Simulation summary

| Compound | Space group | System | measured | Method | Remark | Result |
|---|---|---|---|---|---|---|
| YHfCu2Sn2 | P-3m1 | - | - | r2SCAN meta-GGA | - | total DOS at the Fermi energy calculated with SOC 0.32 per eV per atom |
| stannite Cu2HgSnSe4 | - | biaxially strained by +1% in the (001) plane | unstrained Cu2HgSnSe4 (tetragonal, I-42m): density 6.47 g/cm³; unstrained Cu2HgSnSe4 (I-42m): a = 5.829, c = 11.418 Å (diffraction) | r2SCAN meta-GGA | - | cell parameter a 5.927 Å; lattice constant c 11.33 Å; density 6.362 g/cm^3; average nearest-neighbor distance ⟨dNN⟩ 2.481 Å; min. Cu–1NN distance 2.426 Å; maximum first-shell bond length around copper 2.426 Å |
| Sn3GeO8 | P3221 | - | - | a fit to the RPA's screening (on r2SCAN's bands) | - | inverse screening radius 1.28 Å⁻¹ |
| HHgCl3 | #2 | - | - | rVV10 | - | compression modulus 12 GPa |
| YSc2Pd4In | #166 | - | - | GGA-PBEsol | without LO-TO splitting | maximum zone-center phonon frequency (no LO-TO splitting) 210 cm⁻¹ |
| CuCo3Pd2Se8 | #160 | - | - | r2SCAN meta-GGA | - | CIELAB lightness L* 75; CIE a* 0.00; CIE b* 2; C*ab 2 |
| L12 CoPt3 | - | - | - | GGA-PBEsol | - | frequency of the lowest Γ-point optical mode (negative values denote imaginary frequencies) 121.1 cm⁻¹ |
| Y5Mg4Pt2 | #55 | - | - | r2SCAN meta-GGA | - | mean Bader charge on yttrium atoms 1.29 e; mean Bader charge on magnesium atoms -0.13 e; mean Bader charge on platinum atoms -2.95 e |
| Mg3Ga2Sn2 | #12 | - | - | r2SCAN meta-GGA | - | Ga 4s contribution to N(EF) in states per eV per Ga atom 0.10; Ga 4p contribution to N(EF) in states per eV per Ga atom 0.33; Sn 5s contribution to N(EF) in states per eV per Sn atom 0.031; Sn 5p contribution to N(EF) in states per eV per Sn atom 0.42 |
| Nb5Cu2 | I4/mmm | - | - | HSE06 hybrid DFT | - | mean density of states in a window of roughly ±0.2 eV centred on EF 0.705 states/eV per atom |
| CeV2O5 | #63 | - | - | r2SCAN+U | - | principal component of the electric field gradient at the vanadium site 2.82 ×10²¹ V/m²; EFG asymmetry (V) 0.98; unsigned quadrupole coupling constant (QCC) of V 3.54 MHz; max. NQR freq. (V) 0.681 MHz |
| Mg5RhPt4 | #123 | - | - | r2SCAN meta-GGA | - | Rh 4d contribution to N(EF) in states per eV per Rh atom 0.32; Pt 5d contribution to N(EF) in states per eV per Pt atom 0.26 |